Computed values

crystal; space group; system; method; remark; result; experiment
tetragonal Be3SiAs2Te2; P-4m2; temperature: 300; Boltzmann equation in r²SCAN; -; "average relative linewidth ⟨Γ/ω⟩ at 300 K from the r2SCAN phonon Boltzmann equation 0.23 %; off-diagonal share of the lattice thermal conductivity at 300 K from r2SCAN Boltzmann transport 0.27 %"; -
orthorhombic Sc3ZnAl3; Imm2; -; DFT (r2SCAN); -; "C44 71.0 GPa; C55 49.6 GPa; C66 85.1 GPa"; -
orthorhombic GdCuAl2; Cmmm; -; DFT (r2SCAN); -; "principal component of the electric field gradient at the gadolinium site 5.06 ×10²¹ V/m²; ηQ(Gd) 0.40; Gd quadrupolar coupling magnitude 156 MHz; highest NQR transition frequency for Gd 79.8 MHz; principal component of the electric field gradient at the copper site -0.63 ×10²¹ V/m²; ηQ(Cu) 0.82"; -
trigonal CsSb(AsO4)2; P-3; -; DFT (r2SCAN); -; "principal component of the electric field gradient at the cesium site 7.87 ×10²¹ V/m²; ηQ(Cs) 0.00; Cs quadrupolar coupling magnitude 0.653 MHz; highest NQR transition frequency for Cs 0.140 MHz; principal component of the electric field gradient at the antimony site -0.93 ×10²¹ V/m²; ηQ(Sb) 0.00"; -
α-V2O5; Pmmn; -; r²SCAN+D4; -; "mass density 3.46 g/cm^3; energy relative to the most stable decomposition products 14 meV per atom"; density 3.36 g/cm³ (293 K)
Ba2Au3ZnSn4; P-4m2; -; DFT (r2SCAN); -; "principal component of the electric field gradient at the barium site 4.43 ×10²¹ V/m²; ηQ(Ba) 0.45; Ba quadrupolar coupling magnitude 25.3 MHz; highest NQR transition frequency for Ba 13.1 MHz; principal component of the electric field gradient at the zinc site -3.20 ×10²¹ V/m²; ηQ(Zn) 0.00"; -
ceria (CeO2); -; -; r²SCAN+D3(BJ); -; volume 13.3 Å3/atom; volume 13.20 Å³/atom (diffraction)
hexagonal Ca2Au3Bi; P6/mmm; -; DFT (r2SCAN); -; "small-sphere absorption in water over the 400–700 nm range 19 μm²/μm³; small-sphere absorption in water over the 700–1350 nm range 9.8 μm²/μm³"; -
Y7Ru2Se2; Imm2; -; DFT (r2SCAN); -; "principal component of the electric field gradient at the ruthenium site -9.04 ×10²¹ V/m²; ηQ(Ru) 0.65; Ru quadrupolar coupling magnitude 101 MHz; highest NQR transition frequency for Ru 28.2 MHz"; -
tetragonal Sc2PdAl; P4/mmm; -; DFT (r2SCAN); -; enthalpy of formation -0.68 eV atom⁻¹; -
monoclinic K2CoPt2S4; C2/m; -; DFT (r2SCAN); -; "density-of-states mass of conduction electrons 7.0 mₑ; NC (300 K) 4.7e+20 cm⁻³; separation between the lowest conduction band and the next one of the same spin 0.01 eV; effective mass of a hole (m*h) 5.1 mₑ; m*_DOS,h 6.5 mₑ; valence-band effective DOS at 300 K 4.1e+20 cm⁻³"; -
hexagonal Cs2W3O9(TeO3); P63; -; revPBE; -; "single-crystal elastic constant C33 27.5 GPa; single-crystal elastic constant C44 8.7 GPa; single-crystal elastic constant C66 30.8 GPa"; -
triclinic C6H4N3Cl; P-1; -; r²SCAN+rVV10; -; "average Bader charge of C 0.59 e; average Bader charge of H 0.12 e; average Bader charge of N -1.29 e; average Bader charge of Cl -0.17 e"; -
Mg2MoB6; P6/mmm; -; DFT (r2SCAN); -; "shear modulus μ 187 GPa; Young modulus 427 GPa; lateral contraction ratio ν 0.14; mass density 4.28 g/cm^3; bulk modulus (K) 195 GPa; AU 0.26"; -
tetragonal CrRh5As; P4/mmm; -; r²SCAN + SOC; -; magnetocrystalline anisotropy coefficient -0.050 MJ/m³; -
orthorhombic Ti3WN6; Cmc21; -; hybrid DFT (HSE06); -; calculated bandgap 1.85 eV; -
orthorhombic Ag2SiTe3; Cmc21; -; r²SCAN+rVV10; -; "one-dimensional r.m.s. amplitude of vibration of silver atoms at 298 K 0.195 Å; one-dimensional r.m.s. amplitude of vibration of silicon atoms at 298 K 0.119 Å; one-dimensional r.m.s. amplitude of vibration of tellurium atoms at 298 K 0.144 Å"; -
AlxGa1−xSb (x = 0.1875)–AlxGa1−xSb (x = 0.375) heterointerface, coherently strained to (001)-oriented GaSb; -; -; HSE06 + SOC; -; "conduction band offset (Al0.375Ga0.625Sb relative to Al0.1875Ga0.8125Sb) 0.176 eV; valence band offset (Al0.1875Ga0.8125Sb relative to Al0.375Ga0.625Sb) 0.082 eV; calculated band gap of Al0.1875Ga0.8125Sb 0.800 eV; calculated band gap of Al0.375Ga0.625Sb 1.058 eV"; -
Sr2Pt6SbAs; Pmmn; -; DFT (r2SCAN); -; DOS at EF with SOC 0.39 per eV per atom; -
α-SrSiO3; -; -; DFT (r2SCAN); -; heat capacity per unit mass at 300 K 0.541 J/g·K; -
monoclinic Sr3CuRhO6; C2/c; (001) slab, O-terminated, with SrCu beneath, from the bulk band edges; DFT (r2SCAN); -; E_vac − E_VBM 3.74 eV; -
tetragonal VCoGe; I4mm; -; DFT (r2SCAN); -; elastic Debye temperature θD 442.8 K; -
tetragonal ordered Mg0.25Cd0.25Zn0.5Te; I-42m; -; r²SCAN and r²SCAN+rVV10; signs depend on the cell's orientation; "lattice-mediated part of the Pockels coefficient r63 -0.43 pm/V; lattice-mediated part of the Pockels coefficient r41 -0.23 pm/V"; -
monoclinic Th5Rh2; C2/c; (40-1) slab; DFT (r2SCAN); -; work function φ 3.02 eV; -
tetragonal SrNd2Al2O7; I4/mmm; -; DFT (r2SCAN); -; basal-plane hole effective mass 0.95 mₑ; -
orthorhombic W3MnB3; Cmcm; -; r²SCAN + SOC; -; net spin magnetization 0.29 T; -
monoclinic Ti6VMn2; C2/m; -; DFT (r2SCAN); -; enthalpy of formation -0.02 eV atom⁻¹; -
monoclinic BiSb3O9; P21/m; silicon dopant on an antimony site, 4f site at (0.47, 0.01, 0.7); r²SCAN with HSE06 band edges; -; "ZPL position for electron capture by a center of charge 0 2.52 eV; reorganization energy for electron capture by the q = 0 defect 1.11 eV; mean energy of the phonons coupled to electron capture by a center of charge 0 59 meV; lower limit of the Huang-Rhys parameter for electron capture at q = 0 18.8; classical electron capture barrier ΔEb (initial charge 0) 0.45 eV; photoluminescence peak energy for radiative recombination of a conduction-band electron with the defect in charge state 0 1.41 eV"; -
orthorhombic HfTaMn; Imma; -; DFT (r2SCAN); -; "CIELAB lightness L* 81; a* value -1; CIE b* 1; C*ab 2"; -
tetragonal Ti2MoZn; P4/mmm; -; DFT (r2SCAN); -; "absorptive part of the interband relative permittivity at 3 eV 20; absorptive part of the interband relative permittivity at 5 eV 10"; -
Ti3SnO7; P21/m; holes; r²SCAN + SOC; -; "largest ratio of power factor to scattering time at 300 K 12 ×10¹⁰ W/(m K² s); largest ratio of power factor to scattering time at 600 K 18 ×10¹⁰ W/(m K² s); largest ratio of power factor to scattering time at 900 K 20 ×10¹⁰ W/(m K² s)"; -
BiGaTi2S6; P21/m; -; DFT (r2SCAN); -; C46 -4.6 GPa; -